BaLaHf2O5 in P4/mmm by DFT-PBEsol (remark: without LO-TO splitting) => ω$_{max}$(Γ) 540 1/cm
HgCdO$_{2}$ in #166 by DFT (r2SCAN) (remark: without LO-TO splitting) => ω$_{max}$(Γ) 651 1/cm
Pb3SnTe4 in R-3m by DFT (r2SCAN) (remark: without LO-TO splitting) => ω$_{max}$(Γ) 126 1/cm [lab value: Sn0.25Pb0.75Te (alloy, Fm-3m): highest zone-centre phonon 35.7 cm⁻¹ (film, 300 K, infrared reflectivity)]
Cd5Se3Te2 in Imm2, +1.6% biaxial strain in the (010) plane, other dimensions held by DFT (r2SCAN) (remark: without LO-TO splitting) => ω$_{max}$(Γ) 181 1/cm
Ni$_{2}$Al in #36, 5 GPa by MACE-MPA-0 (machine-learned potential) (remark: without LO-TO splitting) => ω$_{max}$(Γ) 367 1/cm
K$_{2}$PdS$_{2}$ in #71 by r2SCAN+D3(BJ) (remark: without LO-TO splitting) => ω$_{max}$(Γ) 328 1/cm
Ca$_{2}$SrTi$_{2}$O$_{7}$ in #139, fixed Ca$_{2}$SrHf$_{2}$O$_{7}$ cell by DFT (r2SCAN) (remark: without LO-TO splitting) => ω$_{max}$(Γ) 644 1/cm
SrPbCdO$_{2}$ICl in #8 by DFT (r2SCAN) (remark: without LO-TO splitting) => ω$_{max}$(Γ) 511 1/cm
PZT 60/40 in #35 by DFT (r2SCAN) (remark: has imaginary modes; without LO-TO splitting) => ω$_{max}$(Γ) 779 1/cm
HgCd$_{5}$Se$_{2}$Te$_{4}$ in #156 by DFT-PBEsol (remark: without LO-TO splitting) => ω$_{max}$(Γ) 184 1/cm
CdSe in Fm-3m, +2% biaxial strain in the (001) plane by hybrid DFT (HSE06) (remark: without LO-TO splitting) => ω$_{max}$(Γ) 109 1/cm [lab value: unstrained CdSe (wurtzite, P63mc): zone-centre TO phonon 171 cm⁻¹ (A1, Raman spectroscopy)]
BaPdZn$_{2}$Si in #107 by vdW-DF3-opt2 (remark: without LO-TO splitting) => ω$_{max}$(Γ) 275 1/cm